Computed values

Calculations on SrLaAgSi3 (Fmmm) with r²SCAN yield a plasma energy ħω_p of 2.84 eV, a Fermi-surface rms average of vF of 3.91 ×10⁵ m/s, a product of resistivity and mean free path of 25.7 ×10⁻¹⁶ Ω m², a lowest Drude plasma frequency of 2.07 eV, a largest intraband plasma frequency of 3.26 eV and a ρ0λ along the best axis of 19.6 ×10⁻¹⁶ Ω m².
Calculations on InAlPSb (P3m1) (on the lattice of InGaPSb) with BEEF-vdW yield a G_VRH of 27.72 GPa, a VRH Young's modulus of 70.26 GPa, a second-order elastic constant C11 of 90.95 GPa, a second-order elastic constant C12 of 34.64 GPa, a second-order elastic constant C13 of 22.85 GPa and a second-order elastic constant C33 of 110.8 GPa.
With HSE06, we obtain for theta-tantalum nitride (+1.5% biaxial strain in the (10-10) plane, other dimensions held) (remark: without LO-TO splitting) a highest phonon wavenumber at q = 0 (without LO–TO splitting) of 526 1/cm.
Calculations on Bi2Ca3HNa (Immm) with LDA yield a direction-averaged hole mass mh (harmonic mean) of 0.347 m_0.
With PBEsol, we obtain for monoclinic indium tantalate (-3% uniaxial strain along [100]) a static k value of 17.7.
With r²SCAN, we obtain for Ca2NPd (Cmcm) a plasma energy ħω_p of 2.85 eV, a Fermi-surface rms average of vF of 5.68 ×10⁵ m/s, a product of resistivity and mean free path of 36.2 ×10⁻¹⁶ Ω m², a lowest Drude plasma frequency of 0.90 eV, a largest intraband plasma frequency of 3.67 eV and a ρ0λ along the best axis of 23.4 ×10⁻¹⁶ Ω m².
Calculations on Sr2U2O7 (Imma) with HSE06 yield a computed lowest direct bandgap of 3.55 eV.
With r²SCAN, we obtain for B2Co2Ta (I4/mmm) a Ta 5d partial density of states at the Fermi level per eV per Ta atom of 0.61, a Co 3d partial density of states at the Fermi level per eV per Co atom of 0.73 and a B 2p partial density of states at the Fermi level per eV per B atom of 0.13.
Calculations on hole carriers in GeS4Sr3 (Pmn2_1) with r2SCAN + spin-orbit coupling yield a highest power factor normalised by the relaxation time at 300 K of 7.5 ×10¹⁰ W/(m K² s), a highest power factor normalised by the relaxation time at 600 K of 15 ×10¹⁰ W/(m K² s) and a highest power factor normalised by the relaxation time at 900 K of 21 ×10¹⁰ W/(m K² s).
With r²SCAN, we obtain for Au7Al5 (C2/m) a Fermi-level density of states g(EF) in the presence of SOC of 0.27 per eV per atom.
With r²SCAN, we obtain for BSb6Ti10 (P-31m) an E_f of -0.63 eV/atom.
With r²SCAN, we obtain for Cs2SrAs2O7 (C2/c) an electron effective mass of 0.48 m_0.
With r2SCAN+rVV10, we obtain for ordered Mg0.25Hg0.75Te (Pmn2_1) a hull distance of 18 meV/atom, a cohesive energy of 2.12 eV/atom, a ρ of 6.86 g/cm3 and a formation energy per atom including spin-orbit coupling of -0.370 eV/atom.
Calculations on CaNiScO4 (P21/c) with r2SCAN+U yield a volume per atom of 11.5 Å³ per atom.
Calculations on spinel CuS4V2 with revPBE+D3 yield a volume per atom of 16.0 Å³ per atom.
With r²SCAN, we obtain for ErGeMn (Pnma) a ρ of 8.46 g/cm3, a ΔE vs. competing phases of -23 meV/atom and an electronic density of states at the Fermi level N(EF) of 0.77 per eV per atom.
Calculations on the (010) surface of Al3As4Ga2Sb (Imm2) (8.2 Å film) with HSE06 yield a surface IP of 5.29 eV.
With HSE06, we obtain for CoLaO6Te (P312) an ε_inf of 4.01, a real part of the refractive index of 2.00, a birefringence magnitude of 0.143, a reflectance in the transparent region below the gap of 0.111 and an αe of 13.9 Å³ per formula unit.
Calculations on MgMo2O4 (Cm) with r2SCAN+U yield a b-axis hole mass mh,b of 1.6 m_0 and a hole effective mass along the a axis of 6.8 m_0.
Calculations on ZnCr2O4 (Fd-3m) with HSE06 (remark: without LO-TO splitting) yield a highest phonon wavenumber at q = 0 (without LO–TO splitting) of 699 1/cm. Experiment gives ZnCr2O4 (Fd-3m) a highest zone-centre phonon of 688 cm⁻¹ (cubic spinel, single crystal, 300 K, Raman scattering).
With r²SCAN, we obtain for Ca2HfN4Ti (P2/m) a B/G of 1.31, a vl of 7.82 km s⁻¹, a shear wave velocity of 4.82 km s⁻¹, a mean acoustic wave velocity of 5.31 km s⁻¹, a Debye temperature TD of 686 K and a minimum lattice thermal conductivity of 1.8 W/mK.
With r2SCAN + spin-orbit coupling, we obtain for hole carriers in delafossite copper indium oxide (remark: The undoped crystal's own electrons and holes change the coefficient by 10 μV/K or more up to 10¹⁹ per cm³ at 600 K and up to 10²⁰ at 900 K, and the second set's often at heavier doping and lower temperature too. Those values, of which some even have their sign reversed, hang on the gap, and on giving electrons and holes the same relaxation time. r2SCAN usually makes a gap too narrow. HSE06 gives these bands a gap of 1.68 eV) a Seebeck coefficient S at T = 600 K and doping concentration 1e+18 cm⁻³ of 281 uV/K, a Seebeck coefficient S at T = 600 K and doping concentration 1e+19 cm⁻³ of 644 uV/K, a Seebeck coefficient S at T = 600 K and doping concentration 1e+20 cm⁻³ of 457 uV/K and a Seebeck coefficient S at T = 600 K and doping concentration 1e+21 cm⁻³ of 258 uV/K.
Calculations on Mg2Pd3Ga (Cmmm) with r²SCAN yield a nearest-neighbour Pd–Ga distance of 2.62 Å and a nearest-neighbour Mg–Pd distance of 2.68 Å.
Calculations on ScVO3 (Pnma) with r2SCAN+U yield a V quadrupolar coupling magnitude of 7.09 MHz and a V NQR frequency ν_NQR (highest line) of 1.50 MHz.
With HSEsol, we obtain for NiPdAu2Sn8 (I4/mmm) an electronic density of states near the Fermi level (within about 0.4 eV) of 0.352 states/eV per atom.
With HSE06, we obtain for Mg2ScSbO6 (R3) a computed energy gap of 5.71 eV.
With HSE06 + spin-orbit coupling, we obtain for the junction between In0.125Al0.875N and In0.25Al0.75N on a (0001) GaN substrate a computed band gap Eg of In0.125Al0.875N of 4.338 eV and a computed band gap Eg of In0.25Al0.75N of 3.569 eV.
With r²SCAN, we obtain for Nb3W3Mo2 (Immm) an imaginary part of the interband dielectric function at 3 eV of 22 and an imaginary part of the interband dielectric function at 5 eV of 23.
Calculations on the (10-10) surface of Ba3FeN3 (P63/m) (ending in Ba over N) with r²SCAN yield a local magnetic moment of the topmost Fe atoms of 1.51 μ_B.
Calculations on a Pb-for-Tl substitution (PbTl) (site 2 of 2) in AuSbTl (Pna2_1) (1 in 8) with optB88-vdW (remark: doubtful: it includes the strain energy of another functional's geometry) yield a substitutional energy of 0.23 eV.
With HSE06, we obtain for C13H14O4 (P-1) a computed energy gap of 5.89 eV.
With r²SCAN, we obtain for Ir3Th7 (P6_3mc) a G-modulus of 27.6 GPa, an elastic modulus of 74.1 GPa, a transverse contraction ratio of 0.34, a ρ of 13.2 g/cm3, a bulk modulus (K) of 79.2 GPa and a universal elastic anisotropy (AU) of 0.10.